When SrAl₂SiO₃N₂ (P2₁2₁2₁, #19) is calculated with PBEsol ΔSCF, scaled to measurement, the predicted lowest Ce³⁺ 4f → 5d excitation energy is 3.42 eV.

We ran r2SCAN+rVV10 on amorphous Li35Si30B27Al8 oxide (remark: a learned potential made the glass) and found that its density (d) is 2.271 g/cc, its elastic modulus is 57.3 GPa, its mean cation coordination number is 3.77, its mean bond length ⟨d⟩ is 1.731 angstrom and its formation energy per atom is -2.73 eV/atom.

When La₂AgAlSe₅ (Cmc2₁, #36) is calculated with r2SCAN+rVV10 shifted to the HSE06 gap, the theoretical onset–gap separation (E_onset − E_gap) is 0.12 eV, the direct-transition absorption onset at α = 10 × 10⁴ cm⁻¹ is 2.96 eV, the α at 589 nm (direct transitions only) is 4.5 per μm and the ideal solar cell efficiency η (thickness L = 0.5 μm, direct absorption) is 21.6 %.

We ran r2SCAN on YRuCu (Imma, #74) and found that its V/N is 17 A^3/atom.